First-principles data

Formula	Space group	Case	Functional	Result	observed
tetragonal Ag12Au3In	P4/mmm, No. 123	-	r²SCAN	volume per atom 17.6 A^3/atom	-
Gd2NCl3	Pbcn	-	r²SCAN shifted to the HSE06 gap	n(0) 2.01; electronic contribution to the dielectric constant 4.04; refractive index at 589 nm 2.06; long-wavelength birefringence 0.043; birefringence at a wavelength of 589 nm 0.050; constringence 30	-
Sc4GeSeS2	P2/m	-	r²SCAN	mean imaginary part of the interband dielectric function from 800 to 2500 nm 9.4	-
tetragonal CsFH2Sr	P4/mmm, No. 123	under 1 GPa pressure	PET-MAD-S 1.6 (machine-learned potential)	lowest optical phonon frequency at Γ (imaginary shown as negative) 50.56 1/cm	-
orthorhombic In4IrNiY2	Amm2, No. 38	-	r²SCAN	In 5s PDOS per atom integrated over occupied states 1.1; centre of gravity of the occupied In 5s states with respect to the Fermi energy -6.09 eV; In 5p PDOS per atom integrated over occupied states 2.3; centre of gravity of the occupied In 5p states with respect to the Fermi energy -2.97 eV	-
rhombohedral B6BaCo12	R-3m, No. 166	-	r²SCAN	ΔHf -0.13 eV/atom	-
triclinic O20YZr9	P1, No. 1	-	r²SCAN	calculated Kane parameter Ep for the transition across the lowest direct bandgap 0.02 eV	-
tetragonal As2Cd	I4122, No. 98	-	r²SCAN+rVV10	conduction-band effective mass parallel to the ab plane 0.47 m_e; electron effective mass me* along the c direction 0.11 m_e	electron mass = 0.58 m_e (in the basal plane, cyclotron resonance), electron mass = 0.15 m_e (along c, cyclotron resonance)
BaPd4SnP2	P4/mmm	-	HSE	calculated band gap 0.00 eV	-
orthorhombic Pt2Sc2Zn	Immm, No. 71	-	r²SCAN	reflectivity (450 nm) 38 %; reflectivity (550 nm) 44 %; reflectivity (633 nm) 51 %; reflectivity (650 nm) 53 %	-
triclinic Cl8Ge2KY	P-1, No. 2	-	r²SCAN+rVV10	electric field gradient (EFG) Vzz at germanium nuclei -12.1 ×10²¹ V/m²; ηQ(Ge) 0.38; abs(CQ) for Ge 57.3 MHz; highest-frequency Ge NQR line 9.43 MHz	-
rhombohedral ordered Ba0.5Sr0.5SeO3	R-3, No. 148	CB electrons	r²SCAN + spin-orbit coupling	thermopower at 900 K for a doping level of 1e+18 cm⁻³ -805 uV/K; thermopower at 900 K for a doping level of 1e+19 cm⁻³ -607 uV/K; thermopower at 900 K for a doping level of 1e+20 cm⁻³ -408 uV/K; thermopower at 900 K for a doping level of 1e+21 cm⁻³ -207 uV/K	-